{"formula": "cubic Y12Ni6Ge", "sg": "Im-3, no. 204", "xc": "r2SCAN meta-GGA", "μ_0M_s [T]": 0.040, "DOS spin polarization at E_F [%]": -11}
{"formula": "triclinic C32H28CuN4O8", "sg": "P-1, no. 2", "xc": "r2SCAN+rVV10", "μ_0M_s [T]": 0.017}
{"formula": "monoclinic C6H8FeN10O2S2", "sg": "C2/c, no. 15", "xc": "r2SCAN+rVV10", "μ_0M_s [T]": 0.13, "DOS spin polarization at E_F [%]": -100}
{"formula": "orthorhombic V4Cr3Ni", "sg": "Pmmm, no. 47", "xc": "r2SCAN meta-GGA", "μ_0M_s [T]": 0.048, "DOS spin polarization at E_F [%]": 65}
{"formula": "tetragonal Hf3Mn2Ni", "sg": "P4/mmm, no. 123", "xc": "r2SCAN meta-GGA", "μ_0M_s [T]": 0.013, "DOS spin polarization at E_F [%]": -26}
{"formula": "tetragonal LaYBi", "sg": "I4/mmm, no. 139", "xc": "r2SCAN+rVV10", "μ_0M_s [T]": 0.069, "DOS spin polarization at E_F [%]": 1}
{"formula": "orthorhombic Ag3WCl8", "sg": "C222, no. 21", "xc": "r2SCAN+U+rVV10", "μ_0M_s [T]": 0.038}
{"formula": "rhombohedral CaHgF6", "sg": "R-3, no. 148", "xc": "r2SCAN meta-GGA", "μ_0M_s [T]": 0.19}
{"formula": "tetragonal ScCo4Ge2", "sg": "P42/mnm, no. 136", "xc": "r2SCAN meta-GGA", "μ_0M_s [T]": 0.77, "DOS spin polarization at E_F [%]": -36}
{"formula": "monoclinic La3Mn4AmO12", "sg": "Pm, no. 6", "xc": "r2SCAN+U", "μ_0M_s [T]": 0.48, "DOS spin polarization at E_F [%]": 77}
{"formula": "cubic K4Mg3MnF12", "sg": "Im-3m, no. 229", "xc": "r2SCAN+U", "μ_0M_s [T]": 0.22}
{"formula": "tetragonal Zr3Fe2Co", "sg": "P4/mmm, no. 123", "xc": "r2SCAN meta-GGA", "μ_0M_s [T]": 0.24, "DOS spin polarization at E_F [%]": -19}
{"formula": "Fe14IrGa", "sg": "Cmmm", "xc": "r2SCAN meta-GGA", "μ_0M_s [T]": 2.29, "DOS spin polarization at E_F [%]": -39}
{"formula": "monoclinic Sr2AmNbO6", "sg": "P21/c, no. 14", "xc": "r2SCAN meta-GGA", "μ_0M_s [T]": 0.48}
{"formula": "monoclinic AgV2S4", "sg": "C2/m, no. 12", "xc": "r2SCAN meta-GGA", "μ_0M_s [T]": 0.27, "DOS spin polarization at E_F [%]": 100}
{"formula": "monoclinic K2AuTeO6", "sg": "C2/m, no. 12", "xc": "r2SCAN meta-GGA", "μ_0M_s [T]": 0.077, "DOS spin polarization at E_F [%]": -98}
{"formula": "orthorhombic La3ScGe2", "sg": "Immm, no. 71", "xc": "r2SCAN meta-GGA", "μ_0M_s [T]": 0.15, "DOS spin polarization at E_F [%]": 18}
{"formula": "hexagonal Cs3ReCl8", "sg": "P63mc, no. 186", "xc": "r2SCAN+rVV10", "μ_0M_s [T]": 0.061}
{"formula": "triclinic RbPtF6", "sg": "P-1, no. 2", "xc": "r2SCAN meta-GGA", "μ_0M_s [T]": 0.093}
{"formula": "CrCo2Rh9", "sg": "P4/mmm", "xc": "r2SCAN meta-GGA", "μ_0M_s [T]": 0.37, "DOS spin polarization at E_F [%]": -33}
{"formula": "cubic K4LiPu3O12", "sg": "Im-3m, no. 229", "xc": "r2SCAN meta-GGA", "μ_0M_s [T]": 0.12}
{"formula": "Na4AgCu3F12", "sg": "Im-3", "xc": "r2SCAN+U", "μ_0M_s [T]": 0.093, "DOS spin polarization at E_F [%]": 100}
{"formula": "orthorhombic Sr7CaMn2Fe6O24", "sg": "Amm2, no. 38", "xc": "r2SCAN+U", "μ_0M_s [T]": 0.78, "DOS spin polarization at E_F [%]": 62}
{"formula": "FeGe", "sg": "Pnma", "observed": "FeGe (cubic B20, P213): saturation moment per atom = 0.5 μB", "xc": "r2SCAN meta-GGA", "μ_0M_s [T]": 0.85, "DOS spin polarization at E_F [%]": -14}